With r2SCAN+U, we obtain for potassium tetrafluorocobaltate(II) (K2CoF4) (space group C2/m) an E_above_hull of 0.0 meV atom⁻¹ and a volumetric mass density of 3.29 g/cc. Experimentally, K2CoF4 (I4/mmm) has a density of 3.22 g/cm³.
Calculations on a largely disordered CuMg/a-HfO2 gate stack, interfacial oxygen 7 nm⁻² with r2SCAN with HSE06 band edges (remark: a learned potential made the glass; doubtful) yield a Schottky barrier Φp of 4.215 eV.
Calculations on La3Ni2Pt2Ge4 (space group Immm) with r2SCAN meta-GGA yield a DOS at EF with SOC of 0.75 per eV per atom.
Calculations on plutonium(III) phosphate (PuPO4) (space group P21/c) with r2SCAN meta-GGA yield a me* of 36.00 m_0.
Calculations on Sr2Cu2O5 (space group Pbam) (-1.2% strain applied along the [100] axis) with HSEsol (remark: doubtful) yield a computed minimum direct band gap of 0.720 eV.
Calculations on Ba2GeF8 (space group C2/m) with r2SCAN meta-GGA yield a pressure coefficient of the band gap dE_g/dP of 48.1 meV/GPa, a computed volumetric deformation potential of the energy gap of -2.25 eV, a computed volume deformation potential of the minimum direct band gap of -2.07 eV and a bulk modulus (K) of 46.9 GPa.
With r2SCAN+rVV10 with HSE06 band edges, we obtain for a selenium vacancy defect in Ba2SiSe4 (space group P21/m) (Wyckoff position 4f (0.01, 0.51, 0.28)) (remark: further charges may be stable) a zero-phonon line energy E_ZPL for capture of an electron by the defect with charge +1 of 2.21 eV, a lattice reorganization energy λ (e⁻ capture, initial q = +1) of 0.95 eV, an average phonon energy for electron capture in charge state +1 of 29 meV, a lower limit of the Huang-Rhys parameter for electron capture at q = +1 of 32.4, a classical ΔEb for nonradiative electron capture at charge +1 of 0.42 eV and a vertical emission energy for radiative electron capture by the +1 state of 1.27 eV.
Calculations on Zr4MoPd (space group P4/mmm) with DFT (PBEsol) yield a bulk elastic modulus of 132 GPa.
Calculations on LaEuPt2Ge4 (space group Amm2) with r2SCAN meta-GGA yield a DOS at EF with SOC of 0.61 per eV per atom.
With r2SCAN + spin-orbit coupling, we obtain for n-type conduction in ZrRhBi (space group F-43m) (remark: The undoped crystal's own electrons and holes change the coefficient by 10 μV/K or more up to 10¹⁸ per cm³ at 900 K, and the second set's often at heavier doping and lower temperature too. Those values hang on the gap, and on giving electrons and holes the same relaxation time. HSE06 gives these bands a gap of 1.25 eV) an absolute Seebeck coefficient S(T = 600 K) at doping level N = 1e+18 cm⁻³ of -760 μV/K, an absolute Seebeck coefficient S(T = 600 K) at doping level N = 1e+19 cm⁻³ of -562 μV/K, an absolute Seebeck coefficient S(T = 600 K) at doping level N = 1e+20 cm⁻³ of -365 μV/K and an absolute Seebeck coefficient S(T = 600 K) at doping level N = 1e+21 cm⁻³ of -173 μV/K.
Calculations on Mo4AlGeC2 (space group P-6m2) with HSE06 hybrid DFT yield a ΔEf of -0.1 eV per atom.
Calculations on Sn2SiGe2 (space group R3m) (-2.4% biaxial strain in the (0001) plane) with r2SCAN meta-GGA yield a unit-cell parameter a of 4.128 Å, a c of 52.89 Å, a volumetric mass density of 5.244 g/cc, an average nearest-neighbor distance of 2.523 Å, a shortest bond length from Si to its first coordination sphere of 2.396 Å and a maximum first-shell bond length around silicon of 2.574 Å.
Calculations on La2MnSnSe5 (space group Cmc21) with HSE06 hybrid DFT yield a computed band gap of 1.0 eV.
Calculations on the Hf2ZrMoO (112) surface (space group P4/mmm) with DFT (PBEsol) yield a surface energy of 2.4 J/m2.
With r2SCAN meta-GGA, we obtain for LaMnGa6 (space group P4/mmm) a volume of 19 Å³ per atom.
With r2SCAN+rVV10, we obtain for amorphous 69.3HfO2·25.5Al2O3·5.2Nb2O5 (remark: a learned potential made the glass) a gravimetric density of 6.974 g/cc, an E of 141.476 GPa, an average coordination number of the cations of 5.673, an average bond length of 2.004 Å and a ΔE_form of -3.467 eV per atom.
Calculations on Sr2AgIn4Ga3 (space group P-4m2) with r2SCAN meta-GGA yield a ΔEf of -0.4 eV per atom.
With r2SCAN meta-GGA, we obtain for CaCuF5 (space group C2/c) (remark: not the ground state) a ΔEf of -2.7 eV per atom.
Calculations on La3TaO7 (space group C2221) with HSEsol yield a volume of 15 Å³ per atom.
With HSE06 hybrid DFT, we obtain for Dy6CrSi2S14 (space group P1) (remark: 4f levels left out) a computed minimum direct energy gap of 1.78 eV.
Calculations on MgCd2Se3 (space group P1) with r2SCAN meta-GGA yield a unit-cell parameter a of 4.297 Å, a unit-cell edge length b of 7.429 Å and a c of 11.36 Å.
Calculations on SrPbSeS (space group P4/mmm) with r2SCAN+rVV10 yield a bulk elastic modulus of 54 GPa.
With HSE06 hybrid DFT, we obtain for CsLi2Tl2ScF8 (space group P-3m1) a computed band gap of 6.2 eV.
Calculations on C16H15N3S2 (space group P-1) with r2SCAN+rVV10 yield a me* of 4.70 m_0.
Calculations on Rb3B6O10Br (space group R3m) with r2SCAN meta-GGA yield a Rb 4p PDOS per atom integrated over occupied states of 6.0, a barycentre of the filled part of the Rb 4p band referenced to the valence band edge Ev of -8.40 eV, a B 2p PDOS per atom integrated over occupied states of 1.1, a barycentre of the filled part of the B 2p band referenced to the valence band edge Ev of -5.57 eV, an O 2p PDOS per atom integrated over occupied states of 4.9 and a barycentre of the filled part of the O 2p band referenced to the valence band edge Ev of -3.38 eV.
Calculations on B3 AlSb(110)/monoclinic Bi2In4S9(001) with r2SCAN+rVV10 with HSE06 band edges yield a band offset VBM(AlSb) − VBM(Bi2In4S9) of 0.891 eV.
With r2SCAN meta-GGA, we obtain for Ca2MnIr2 (space group Immm) a NN Ir–Ir separation of 2.55 Å, a nearest-neighbour bond length d(Mn–Ir) of 2.56 Å and a nearest-neighbour bond length d(Ca–Ir) of 3.06 Å.
Calculations on CuNi9O10 (space group P-1) with r2SCAN+U yield an electron effective mass me* (28° off the b-axis) of 4.0 m_0, an electron effective mass along a direction 28° from the reciprocal axis c* of 7.3 m_0 and an effective electron mass at 17° to the a* axis of 13 m_0.
Calculations on iron monoaluminide (FeAl) (space group P4/mmm) with r2SCAN meta-GGA yield a largest local moment of 2.26 Bohr magnetons, a magnetization of 0.00 T, an absolute spin polarisation at the Fermi level of 0.00 % and a FM stabilisation energy against the most favourable competing order of -176 meV per magnetic atom. In experiments on FeAl (Pm-3m), the ordered moment is 0 μB (for Fe).
With r2SCAN meta-GGA, we obtain for AgTiVO5 (space group P21/c) a computed minimum direct energy gap of 1.88 eV.
Calculations on scandium tantalate (ScTaO4) (space group P21/c) with r2SCAN meta-GGA yield a nearest-neighbour bond length d(Ta–O) of 1.95 Å and a nearest-neighbour bond length d(Sc–O) of 2.09 Å.
With DFT (PBEsol), we obtain for MgZnCdS3 (space group P1) a computed minimum direct band gap of 2.017 eV.